We ran DFT (r2SCAN) on Ca3LaPt8 (P3m1, No. 156) and found that its states at Fermi level with spin-orbit coupling is 0.61 per eV per atom and its cohesive energy with spin-orbit coupling is 5.25 eV/atom.
We ran r²SCAN + SOC on conduction electrons in CsGa3 (I-4m2, No. 119) (remark: The undoped crystal's own electrons and holes change the coefficient by 10 μV/K or more up to 10¹⁹ per cm³ at 600 K and up to 10²⁰ at 900 K, and the second set's often at heavier doping and lower temperature too. Those values, of which some even have their sign reversed, hang on the gap, and on giving electrons and holes the same relaxation time. r2SCAN usually makes a gap too narrow. HSE06 gives these bands a gap of 0.43 eV) and found that its highest power factor over relaxation time (with a coefficient of at least 100 microvolt per K, 600 K) is 27 ×10¹⁰ W/(m K² s).
We ran PBEsol + SOC on Zr2IrSi2 (P4/mbm) and found that its electron phonon coupling lambda is 0.36, its three lowest branches share of lambda is 25 %, its superconducting temperature is 0.15 K, its superconducting temperature anisotropic is 0.21 K, its superconducting temperature by McMillan's formula is 0.17 K and its superconducting temperature by Allen and Dynes formula is 0.17 K.
We ran DFT (r2SCAN) on Sr4AlSi3 (Pmm2, No. 25) and found that its states at the Fermi level is 0.25 per eV per atom.
When Ba2CaPt2 (Immm, No. 71) is calculated with DFT (r2SCAN), the width of hyperbolic range is 0.00 eV and the mean interband ε2 from 800 to 2500 nm is 18.
We ran r²SCAN+rVV10 on C30H22Co2N4O10 (P-1, No. 2) and found that its elastic constant (C44) is 22.7 GPa, its elastic constant (C55) is 38.0 GPa, its elastic constant (C66) is 12.5 GPa, its elastic constant (C14) is -8.7 GPa, its elastic constant (C15) is 17.1 GPa and its elastic constant (C16) is -12.7 GPa.
When C7H4OBr2 (P21/m, No. 11) is calculated with r²SCAN+rVV10 shifted to the HSE06 gap, the theoretical onset above band gap is 0.48 eV, the onset of direct absorption at 10 per μm is 3.24 eV, the direct absorption at 589 nm is 0.00 per μm and the efficiency of an ideal solar cell 0.5 μm thick by direct absorption is 3.9 %.
When K3HoSi2O7 (P63/mcm, No. 193) is calculated with DFT (r2SCAN), the highest phonon frequency is 1061 cm-1, the mean phonon frequency is 378 cm-1, the Debye temperature of the mean phonon frequency is 725 K, the widest phonon gap is 175 cm-1, the zero point energy is 70.3 meV/atom and the isochoric specific heat at 298 K is 0.537 J/(g K).
When Cs3RbNp2Te6 (C2/m, No. 12) is calculated with r²SCAN+rVV10, the hole mass (along b) is 0.60 m_e and the hole mass (along c) is 2.2 m_e.
We ran hybrid DFT (HSE06) on the XPS Zr 3d5/2 signal of ZrS2 (P63mc, No. 186) and found that its binding energy from the valence band top is 179.25 eV.
We ran r²SCAN with HSE06 band edges on a terbium-on-cadmium substitution (Tb_Cd) in Mg4CdS5 (I-4m2, No. 119) (at the allowed chemical potentials that minimize its formation energy) (remark: further charges may be stable) and found that its formation energy with Fermi level in mid gap is 0.59 eV.
When Sr3Zn4Ge2 (C2/m, No. 12) is calculated with DFT (r2SCAN), the theoretical band gap is 0.0 eV.
When Ti2Ni2GeSb (I-42d, No. 122) (T = 300 K) is calculated with DFT (r2SCAN), the frequency below which heat is carried in 100 nm grains (50%) is 89 cm-1 and the frequency below which heat is carried in 100 nm grains (90%) is 192 cm-1.
We ran r²SCAN+rVV10 on the PtGeSeS2 (100) surface (C2/m, No. 12) (outermost layer S, subsurface PtS) and found that its tensile surface stress averaged over directions is 0.1 N/m.
We ran hybrid DFT (HSE06) on Al4N3Sb (P3m1, No. 156) (at a pressure of 3 GPa) and found that its lowest optical phonon at the zone centre (negative if imaginary) is 24.03 cm⁻¹.
When the silicon–beryllium complex (Si_As–Be_B) in zincblende BAs is calculated with DFT (r2SCAN), the transition level above valence band (0/-1) is 0.11 eV and the transition level above valence band (-1/-2) is 0.76 eV.
We ran r²SCAN+U on Ba2CoF6 (I4/mmm, No. 139) and found that its bulk modulus is 67 GPa.
Experiment gives Re3B (Cmcm) a volume of 12.21 Å³/atom (diffraction). We ran r²SCAN, at 300 K with vibrations on Re3B (Cmcm) and found that its volume is 12 Å³ per atom.
We ran hybrid DFT (HSE06) on B on Si's site next to a vacancy of C in 4H-SiC (P63mc) and found that its net spin moment (charge +1) is 0 μB, its net spin moment (charge 0) is 1 μB and its net spin moment (charge -1) is 0 μB.
We ran DFT (r2SCAN) on Y6Ge2C (P21/c, No. 14) and found that its plasma frequency is 1.28 eV, its rms Fermi velocity is 1.54 ×10⁵ m/s, its resistivity times mean free path is 56.0 ×10⁻¹⁶ Ω m², its lowest plasma frequency is 1.12 eV, its highest plasma frequency is 1.38 eV and its resistivity times mean free path along best axis is 49.0 ×10⁻¹⁶ Ω m².
We ran hybrid DFT (HSE06) on Sr2AgZn (Amm2, No. 38) (remark: without LO-TO splitting) and found that its top optical phonon is 122 cm⁻¹.
When AgNiInF6 (P-31c, No. 163) (T = 300 K) is calculated with r²SCAN+U, the frequency below which heat is carried (50%) is 40 cm-1 and the frequency below which heat is carried (90%) is 167 cm-1.
When p-type transport in KAg2PS4 (I-42m, No. 121) is calculated with r²SCAN + SOC, the Seebeck coefficient at 900 K (doping 1e+18 per cm³) is 640 μV/K, the Seebeck coefficient at 900 K (doping 1e+19 per cm³) is 443 μV/K, the Seebeck coefficient at 900 K (doping 1e+20 per cm³) is 263 μV/K and the Seebeck coefficient at 900 K (doping 1e+21 per cm³) is 126 μV/K.
We ran DFT (r2SCAN) on Ga5Bi (Cmmm, No. 65) and found that its field gradient Vzz (Bi) is -10.7 ×10²¹ V/m², its field gradient's asymmetry (Bi) is 0.86, its quadrupole coupling size (Bi) is 110 MHz and its highest NQR line (Bi) is 17.1 MHz.